First-principles data

## rock-salt BaSe (Fm-3m)
PBEsol results
a: 6.558 Å
mass density: 5.093 g/cm^3
average nearest-neighbor distance: 3.279 Å
mean interatomic distance between selenium and its 6 nearest neighbouring atoms: 3.279 Å
experiment: a = 6.616 Å (rocksalt), density = 5.02 g/cm³ (cubic, 298 K)

## Ti4IrPtB2 (I4/mcm)
r2SCAN results
site magnetic moment (max.): 0.14 μB
magnetization: 0.10 T
spin polarization ratio at the Fermi energy (absolute value): 0.0 %
FM stabilisation energy against the most favourable competing order: 5.7 meV per magnetic atom

## Zn2(SeO3)Cl2 (P21/c)
r2SCAN+D4 results
wavenumber of the lowest optical phonon at the Γ point: 40 cm-1
maximum zone-center phonon frequency with LO-TO splitting: 832 cm-1
minimum principal static dielectric constant ε_s,min: 5.99

## Co2Si-type dinickel germanide, (001) biaxial strain, ε = -1.5%
WC results
electronic DOS in a window of about ±0.4 eV centered on the Fermi energy: 0.499 states/eV per atom

## LiSrGaH6 (F-43m)
the Wannier-Mott model (on r2SCAN's masses and permittivity) results
Wannier-Mott exciton binding energy: 0.237 eV
Wannier-Mott exciton radius: 7.4 Å

## Ru2Ir (P-3m1)
PBEsol results
a: 2.677 Å
cell parameter along the c axis: 6.561 Å
mass density: 16.08 g/cm^3
average nearest-neighbor distance: 2.644 Å

## Cu4Hg2Cd5S9 (C2)
r2SCAN results
calculated band-gap energy: 0.00 eV

## C impurity in 400-nm-thick Ga19In17N36 with a doping concentration of 1 × 10¹⁷ cm⁻³
VASP (PBE+U) results
level position in the gap, E_t − E_VBM: 0.7989 eV
V_oc: 1.29 V
solar cell efficiency: 11.1 %

## Ba6N3H2I (P-3m1)
r2SCAN+rVV10 results
calculated lowest direct bandgap: 1.28 eV

## Al2NP (R-3m)
LDA results
V/N: 11.6 A^3/atom

## lead(II) titanate (PbTiO3) (P4mm), (001) biaxial strain, ε_∥ = +2.25%, ε_⊥ = 0
PBEsol results
calculated band-gap energy: 1.78 eV

## rutile magnesium difluoride
PET-OMAD-S (machine-learned potential) results
softest optical mode frequency at q = 0 (negative if unstable): -31.97 cm-1

## Lu2Fe17 (R-3m)
r2SCAN results
mass density: 8.44 g/cm^3
decomposition energy ΔE_d (compound minus competing phases): 29 meV per atom
atomization energy per atom: 4.64 eV per atom
density of states at the Fermi level: 0.46 per eV per atom
experiment: Lu2Fe17 (Th2Ni17 type, P63/mmc): density = 8.535 g/cm³ (X-ray density)

## 6H-Ba3InRu2O9
r2SCAN results
mass density: 6.85 g/cm^3
decomposition energy ΔE_d (compound minus competing phases): -3 meV per atom
atomization energy per atom: 5.27 eV per atom

## MgGa2 (I41/amd)
r2SCAN results
calculated band-gap energy: 0.00 eV

## molybdenum (Mo) (Im-3m)
LDA results
electronic DOS in a window of about ±0.2 eV centered on the Fermi energy: 0.629 states/eV per atom
⟨v_F⟩: 8.084 10⁵ m/s
orientationally averaged unscreened plasma frequency: 9.086 eV
mean ρ_0 × λ over crystal directions: 5.641 10⁻¹⁶ Ω m²
experiment: plasma energy = 7.5 eV; Mo (Im-3m): product of resistivity and mean free path = 6.2 10⁻¹⁶ Ω m² (film, 295 K, by Fuchs' model, Fuchs-Sondheimer fit of resistivity against thickness)

## rock-salt burnt lime, (001) biaxial strain, ε = +3.6%
rigid-ion Morse (force field) results
V/N: 14.4 A^3/atom
experiment: unstrained CaO (Fm-3m): volume = 13.92 Å³/atom (300 K, diffraction)

## Ta2MoB6 (R-3m)
PBE results
remark: doubtful: the cell and its end members may not have kept one structure
mixing enthalpy with respect to P6/mmm TaB2 and P6/mmm MoB2: 4.938 meV per atom

## BaSrMo2O8 (I-4)
LAK results
remark: doubtful: it includes the strain energy of another functional's geometry
mixing enthalpy with respect to I41/a BaMoO4 and I41/a SrMoO4: 10.06 meV per atom

## ZrNbN2 (P63/mmc)
r2SCAN results
mass density: 7.78 g/cm^3
atomization energy per atom: 6.95 eV per atom
density of states at the Fermi level: 0.52 per eV per atom

## A15 V3Pt
PBEsol results
softest optical mode frequency at q = 0 (negative if unstable): 92.89 cm-1

## Sr3PbF8 (Pm-3m)
PBEsol results
formation energy per atom: -3.57 eV per atom

## Zn3CdO4 (Pm-3m)
PBE results
G_VRH: 53.63 GPa
Young's modulus (Voigt–Reuss–Hill average): 144.1 GPa
max. Γ phonon freq. (computed cell): 505.5 cm-1
Poisson's ratio (Hill): 0.343
longitudinal wave speed c_L in a polycrystal: 5.701 km/s
transverse wave speed c_T in a polycrystalline solid: 2.785 km/s

## BePO3F (P21)
r2SCAN+rVV10 results
formation energy per atom: -2.77 eV per atom

## europium(II) metasilicate (EuSiO3) (Pm-3m)
r2SCAN results
bulk elastic modulus: 207 GPa

## B1 sodium fluoride, pressurized to 3 GPa
revPBE results
V/N: 12.8 A^3/atom
experiment: NaF (Fm-3m) at ambient pressure: volume = 12.44 Å³/atom (303 K, diffraction)

## GaAl2P2As (P3m1), (0001) biaxial strain, ε = +1%
GLLB-SC results
calculated direct band gap: 2.517 eV

## CsAgS (P213)
r2SCAN results
mass density: 5.15 g/cm^3
decomposition energy ΔE_d (compound minus competing phases): 41 meV per atom
atomization energy per atom: 2.96 eV per atom

## BaLaInTe3 (C2/m)
a calculation of effective masses (r2SCAN on HSE06's structure, without spin-orbit coupling) results
minimum directional electron effective mass: 0.34 m_e
maximum directional electron effective mass: 2.64 m_e
m*_DOS,e: 0.84 m_e
energy of the next band above the CBM at the same k-point, relative to the CBM: 0.72 eV
minimum interband spacing to the next-higher band over near-edge electron states: 0.46 eV
avg. m_h*: 0.45 m_e

## plumbous fluoride (PbF2) (P63mc)
r2SCANh results
total magnetic moment per atom: 0.00 μB/atom

## CsNiScTe3 (Cmcm)
r2SCAN results
total magnetic moment per atom: 0.00 μB/atom

## wurtzite magnesium telluride (P63mc)
r2SCANh results
calculated band-gap energy: 3.67 eV
experiment: band gap = 3.49 eV (β, wurtzite, direct)